Computed values

AlB2-type titanium diboride (TiB2) / PET-OMAD-S (machine-learned potential) / entropy at 298.15 K: 27.933 J/(mol K) [experimental value: standard entropy = 28.5 J/(mol K) (298.15 K)]
tetragonal HfNi2Si2 (I4/mmm) / PBEsol / lowest optical phonon at the zone centre (negative if imaginary): 139.5 cm⁻¹ / mean linear thermal expansion coefficient at 300 K: 8.834 10⁻⁶/K / mean Grüneisen parameter at 300 K: 1.814 / heat capacity at constant pressure at 300 K: 111.70 J/(mol K) / entropy at 298.15 K: 132.75 J/(mol K)
orthorhombic MgB2O4 (magnesium metaborate) (Ama2) / PBEsol, quasi-harmonic to first order, at constant pressure / heat capacity at constant pressure at 300 K by PBEsol: 95.9 J/(mol K)
monoclinic MgGa2Br8 (C2/m) / a learned potential, harmonic, on a structure that the potential relaxed and DFT didn't / ratio of the lowest phonon gap's upper edge to its lower (1 if there is no gap) by a learned potential: 1.23 / zero-point energy by a learned potential: 25.0 meV per atom / vibrational entropy at 298 K by a learned potential: 474 J/(mol K)
Ni3MnO4 (C2/m) / a learned potential, quasi-harmonic to first order, at constant pressure, on a structure that the potential relaxed and DFT didn't / heat capacity at constant pressure at 300 K by a learned potential: 165.6 J/(mol K)
orthorhombic Nd2ThN3 (Immm) / PBEsol, quasi-harmonic to first order, at constant pressure, with the electrons' part, if any / heat capacity at constant pressure at 300 K by PBEsol: 135.0 J/(mol K)
cubic La4Sb3P (Pm-3m) / PBEsol / mean linear thermal expansion coefficient at 300 K: 11.92 10⁻⁶/K / mean Grüneisen parameter at 300 K: 1.734 / heat capacity at constant pressure at 300 K: 197.52 J/(mol K) / entropy at 298.15 K: 333.04 J/(mol K)
MgAgSb (F-43m) / PET-OMAD-S (machine-learned potential) / lowest optical phonon at the zone centre (negative if imaginary): 132.2 cm⁻¹ / mean linear thermal expansion coefficient at 300 K: 20.02 10⁻⁶/K / mean Grüneisen parameter at 300 K: 2.101 / heat capacity at constant pressure at 300 K: 74.85 J/(mol K) / entropy at 298.15 K: 122.73 J/(mol K) [experimental value: linear thermal expansion coefficient = 21 10⁻⁶/K (300 to 693 K, high-temperature powder X-ray diffraction)]
hcp Hf (P63/mmc) / PBEsol / lowest optical phonon at the zone centre (negative if imaginary): 78.40 cm⁻¹ / mean linear thermal expansion coefficient at 300 K: 6.464 10⁻⁶/K / mean Grüneisen parameter at 300 K: 1.155 / heat capacity at constant pressure at 300 K: 25.18 J/(mol K) / entropy at 298.15 K: 44.96 J/(mol K) [experimental value: linear thermal expansion coefficient = 5.9 10⁻⁶/K (hcp, 273 to 1273 K), Grüneisen parameter = 0.98, heat capacity = 26.1 J/(mol K) (α, hcp, 298 to 373 K), standard entropy = 43.56 J/(mol K) (hcp, 298.15 K)]
stishovite (silicon(IV) oxide) (SiO2) (P4_2/mnm) / PET-OMAD-S (machine-learned potential) / mean linear thermal expansion coefficient at 300 K: 4.545 10⁻⁶/K / mean Grüneisen parameter at 300 K: 1.256 / heat capacity at constant pressure at 300 K: 42.78 J/(mol K) / entropy at 298.15 K: 25.266 J/(mol K) [experimental value: linear thermal expansion coefficient = 8 10⁻⁶/K (stishovite, along a, 291 to 773 K), Grüneisen parameter = 1.57 (stishovite, polycrystal, 298 K, ultrasonic pulse), heat capacity = 42.99 J/(mol K) (298.15 K, evaluated compilation), standard entropy = 24 J/(mol K) (polycrystal, 298.15 K, thermal relaxation calorimetry)]
tetragonal NaInTe2 (I4/mcm), element: Na / r2SCAN, harmonic / ratio of the lowest phonon gap's upper edge to its lower (1 if there is no gap) by r2SCAN: 1 / zero-point energy by r2SCAN: 17.0 meV per atom / vibrational entropy at 298 K by r2SCAN: 197.6 J/(mol K) / harmonic heat capacity at 298 K by r2SCAN: 97.6 J/(mol K) / mean frequency of Na's vibrations by r2SCAN: 75 cm⁻¹
cubic PbF2 (plumbous fluoride) (Fm-3m) / PBEsol / lowest optical phonon at the zone centre (negative if imaginary): 113.7 cm⁻¹ / mean linear thermal expansion coefficient at 300 K: 25.83 10⁻⁶/K / mean Grüneisen parameter at 300 K: 2.610 / heat capacity at constant pressure at 300 K: 75.12 J/(mol K) / entropy at 298.15 K: 110.64 J/(mol K) [experimental value: linear thermal expansion coefficient = 29 10⁻⁶/K (cubic, single crystal), Grüneisen parameter = 2.08 (fluorite, thermal expansion data), heat capacity = 74.28 J/(mol K) (fluorite, 300 K), standard entropy = 114.43 J/(mol K) (beta)]
zincblende boron monophosphide (BP) (F-43m), P = 5 GPa / PBE / mean linear thermal expansion coefficient at 300 K: 2.615 10⁻⁶/K / mean Grüneisen parameter at 300 K: 0.675 / heat capacity at constant pressure at 300 K: 28.92 J/(mol K) / entropy at 298.15 K: 19.434 J/(mol K) [experimental value: BP (cubic, F-43m) at ambient pressure: heat capacity = 29.6 J/(mol K), standard entropy = 6.4 cal/(mol K) (298 K); BP (zincblende, F-43m) at ambient pressure: linear thermal expansion coefficient = 3.65 10⁻⁶/K]
T′-samarium copper oxide (Sm2CuO4) / PBEsol, harmonic / vibrational entropy at 298 K by PBEsol: 165.9 J/(mol K) / lowest phonon among the waves that double the cell (negative if imaginary) by PBEsol: 31 cm⁻¹ / highest phonon at Γ without the LO shift by PBEsol: 532 cm⁻¹ / mean phonon frequency by PBEsol: 288 cm⁻¹ / zero-point energy by PBEsol: 53.5 meV per atom / ratio of the lowest phonon gap's upper edge to its lower (1 if there is no gap) by PBEsol: 1 [experimental value: highest zone-centre phonon = 534 cm⁻¹ (single crystal, 300 K, infrared reflectance)]
cubic dimagnesium stannide (Mg2Sn) / PET-OMAD-S (machine-learned potential) / mean linear thermal expansion coefficient at 300 K: 17.18 10⁻⁶/K / mean Grüneisen parameter at 300 K: 1.424 / heat capacity at constant pressure at 300 K: 72.54 J/(mol K) / entropy at 298.15 K: 108.12 J/(mol K) [experimental value: linear thermal expansion coefficient = 15 10⁻⁶/K (293 K), Grüneisen parameter = 1.27 (high-temperature value, thermal expansion), heat capacity = 72.5 J/(mol K) (300 K), standard entropy = 101.5 J/(mol K) (298 K)]
KBa2LuSi2O8 (C2/c) / r2SCAN, quasi-harmonic to first order, at constant pressure, with the electrons' part, if any / heat capacity at constant pressure at 300 K by r2SCAN: 269 J/(mol K)
hexagonal Nb2SiAs (P6_3/mmc) / PBEsol / lowest optical phonon at the zone centre (negative if imaginary): 116.1 cm⁻¹ / mean linear thermal expansion coefficient at 300 K: 6.507 10⁻⁶/K / mean Grüneisen parameter at 300 K: 1.468 / heat capacity at constant pressure at 300 K: 90.48 J/(mol K) / entropy at 298.15 K: 109.52 J/(mol K)
tetragonal RbInTe2 (I4/mcm) / PBEsol / entropy at 298.15 K: 199.08 J/(mol K)
tetragonal GaInN2 (I-42d) / PBEsol / lowest optical phonon at the zone centre (negative if imaginary): 137.6 cm⁻¹ / mean linear thermal expansion coefficient at 300 K: 3.880 10⁻⁶/K / mean Grüneisen parameter at 300 K: 0.788 / heat capacity at constant pressure at 300 K: 75.24 J/(mol K) / entropy at 298.15 K: 79.16 J/(mol K)
orthorhombic InGaAlP3 (Imm2) / PET-OMAD-S (machine-learned potential) / lowest optical phonon at the zone centre (negative if imaginary): 68.18 cm⁻¹ / mean linear thermal expansion coefficient at 300 K: 3.278 10⁻⁶/K / mean Grüneisen parameter at 300 K: 0.445 / heat capacity at constant pressure at 300 K: 131.10 J/(mol K) / entropy at 298.15 K: 165.48 J/(mol K)
trigonal MgHgZnTe3 (P3m1) / PBEsol / lowest optical phonon at the zone centre (negative if imaginary): 20.59 cm⁻¹ / mean linear thermal expansion coefficient at 300 K: 5.335 10⁻⁶/K / mean Grüneisen parameter at 300 K: 0.535 / heat capacity at constant pressure at 300 K: 144.48 J/(mol K) / entropy at 298.15 K: 268.38 J/(mol K)
ThB2C (Pmma) / r2SCAN, harmonic / ratio of the lowest phonon gap's upper edge to its lower (1 if there is no gap) by r2SCAN: 1.44 / zero-point energy by r2SCAN: 87.5 meV per atom / vibrational entropy at 298 K by r2SCAN: 66.4 J/(mol K)
hexagonal cadmium(II) telluride (CdTe) / PBEsol / lowest optical phonon at the zone centre (negative if imaginary): 27.06 cm⁻¹ / mean linear thermal expansion coefficient at 300 K: 4.719 10⁻⁶/K / thermal expansion coefficient across the c axis at 300 K: 4.712 10⁻⁶/K / thermal expansion coefficient along the c axis at 300 K: 4.735 10⁻⁶/K / mean Grüneisen parameter at 300 K: 0.496 / heat capacity at constant pressure at 300 K: 48.80 J/(mol K) [experimental value: CdTe (F-43m): linear thermal expansion coefficient = 5 10⁻⁶/K (300 K), linear thermal expansion coefficient = 5 10⁻⁶/K (300 K), Grüneisen parameter = 0.52 (high-temperature value, thermal expansion); CdTe (cubic, F-43m): heat capacity = 49.2 J/(mol K) (300 K)]
monoclinic Cs2MgSnS4 (C2) / PET-MAD, harmonic (on a structure that the potential relaxed and DFT didn't) / ratio of the lowest phonon gap's upper edge to its lower (1 if there is no gap) by a learned potential: 1.21 / zero-point energy by a learned potential: 30.8 meV per atom / vibrational entropy at 298 K by a learned potential: 322.4 J/(mol K) / harmonic heat capacity at 298 K by a learned potential: 184.8 J/(mol K)
cubic barium difluoride (BaF2) (Fm-3m) / PET-OMAD-S (machine-learned potential) / mean linear thermal expansion coefficient at 300 K: 20.64 10⁻⁶/K / mean Grüneisen parameter at 300 K: 1.903 / heat capacity at constant pressure at 300 K: 72.54 J/(mol K) / entropy at 298.15 K: 98.88 J/(mol K) [experimental value: Grüneisen parameter = 1.57 (fluorite, thermal expansion data), heat capacity = 71.1 J/(mol K) (300.7 K), standard entropy = 96.4 J/(mol K) (298 K)]
cubic KCu3Te3 (Pm-3n), element: K / a learned potential, harmonic, at constant volume, on a structure that the potential relaxed and DFT didn't / harmonic heat capacity at 298 K by a learned potential: 169.4 J/(mol K)
trigonal Ca3MgGe5O14 (P321) / a learned potential, harmonic, at constant volume, on a structure that the potential relaxed and DFT didn't / harmonic heat capacity at 298 K by a learned potential: 416 J/(mol K)
tetragonal K2CdI2F2 (I4/mmm) / self-consistent phonons (a learned potential corrected by PBEsol, on DFT's structure as the potential relaxed it when warm) / temperature from which it is stable by SCPH in a potential corrected to PBEsol: 160 K / static frequency of the softest mode that doubles the cell at 300 K by SCPH in a potential corrected to PBEsol: 13 cm⁻¹ / static frequency of the lowest optical mode at Γ at 300 K by SCPH in a potential corrected to PBEsol: 36 cm⁻¹ / lowest static frequency in the superlattice at 300 K by SCPH in a potential corrected to PBEsol: 9 cm⁻¹ / vibrational entropy at 300 K by SCPH in a potential corrected to PBEsol: 306.6 J/(mol K) / vibrational free energy at 300 K by SCPH in a potential corrected to PBEsol: -58.1 meV per atom
hexagonal Ba2AuN (P6_3/mmc) / r2SCAN+rVV10, harmonic / ratio of the lowest phonon gap's upper edge to its lower (1 if there is no gap) by r2SCAN: 1.13 / zero-point energy by r2SCAN: 21.6 meV per atom / vibrational entropy at 298 K by r2SCAN: 188.4 J/(mol K)
cubic HoAl2 (Fd-3m) / r2SCAN, quasi-harmonic to first order, at constant pressure, with the electrons' part, if any / heat capacity at constant pressure at 300 K by r2SCAN: 70.5 J/(mol K)
La7Sn2Sb5 (I4/mmm) / PBEsol, quasi-harmonic to first order, at constant pressure, with the electrons' part, if any / heat capacity at constant pressure at 300 K by PBEsol: 351 J/(mol K)
triclinic MoO(P2O7) (P1) / PBEsol, harmonic / ratio of the lowest phonon gap's upper edge to its lower (1 if there is no gap) by PBEsol: 1.06 / zero-point energy by PBEsol: 92.8 meV per atom / vibrational entropy at 298 K by PBEsol: 183 J/(mol K)